{"compound": "InNb2B2", "space_group": "P4/mbm, No. 127", "method": "DFT (r2SCAN)", "bulk elastic modulus [GPa]": 193}
{"compound": "HgPbF4", "space_group": "R-3m, No. 166", "method": "DFT (r2SCAN)", "net magnetic moment μ [μ_B/atom]": 0.00}
{"compound": "BiSnS2", "space_group": "R-3m", "method": "DFT (r2SCAN)", "volumetric mass density [g/cc]": 6.56, "decomposition energy ΔE_d (compound minus competing phases) [meV per atom]": 210, "cohesion energy [eV/atom]": 3.07, "total DOS at the Fermi energy [per eV per atom]": 0.42}
{"compound": "TiZrB2C", "space_group": "R3m, No. 160", "method": "DFT (r2SCAN)", "net magnetic moment μ [μ_B/atom]": 0.00}
{"compound": "TaNbP2", "space_group": "Cm", "system": "(010) surface, 5.0 Å film", "method": "PET-OMat-S (machine-learned potential)", "specific surface energy [J/m2]": 2.60}
{"compound": "Sc2KCsO4", "space_group": "Pm, No. 6", "method": "hybrid DFT (HSE06)", "calculated direct gap E_g^dir [eV]": 4.83}
{"compound": "silver antimony telluride (AgSbTe2)", "space_group": "R-3m, No. 166", "observed": "AgSbTe2 (P4/mmm): volume 27.91 Å³/atom (293 K, diffraction)", "method": "rSCAN", "volume [Å3/atom]": 28.4}
{"compound": "B1 sodium chloride", "system": "+1.5% biaxial strain parallel to (001)", "observed": "unstrained NaCl (Fm-3m): volume 22.43 Å³/atom (298 K, diffraction)", "method": "optB88-vdW", "volume [Å3/atom]": 22.4}
{"compound": "KLi2Pd2", "space_group": "P4/nmm", "method": "DFT (r2SCAN)", "net magnetic moment μ [μ_B/atom]": 0.00}
{"compound": "Sn2MgTeO6", "space_group": "Fm-3m, No. 225", "method": "DFT (r2SCAN)", "volumetric mass density [g/cc]": 6.443, "average nearest-neighbour interatomic distance [Å]": 2.107, "cell parameter a [Å]": 7.939, "avg. NN distance at the Sn site (12 neighbors) [Å]": 2.808}
{"compound": "MoWS3Se", "space_group": "Cm, No. 8", "system": "free-standing 2D crystal, 2-layer slab", "method": "SevenNet-0+D3(BJ) (machine-learned potential)", "energy of cleavage [J/m2]": 0.52}
{"compound": "Cr3S4", "space_group": "I4_1/amd, No. 141", "observed": "Cr3S4 (C2/m): density 4.16 g/cm³", "method": "DFT (r2SCAN)", "volumetric mass density [g/cc]": 3.77, "decomposition energy ΔE_d (compound minus competing phases) [meV per atom]": 16, "cohesion energy [eV/atom]": 4.18, "total DOS at the Fermi energy [per eV per atom]": 0.12}
{"compound": "NbMgO3", "space_group": "P-1, No. 2", "method": "DFT (r2SCAN)", "volume [Å3/atom]": 11.1}
{"compound": "Al2Co", "space_group": "Cmmm, No. 65", "system": "at 10 GPa", "method": "DFT (r2SCAN)", "volume [Å3/atom]": 11.8}
{"compound": "CsClF2", "space_group": "P6_3/mmc, No. 194", "method": "hybrid DFT (HSE06)", "static dielectric constant": 7.0}
{"compound": "BaB2Se4", "space_group": "Cccm, No. 66", "method": "DFT (PBE)", "calculated band gap [eV]": 1.79}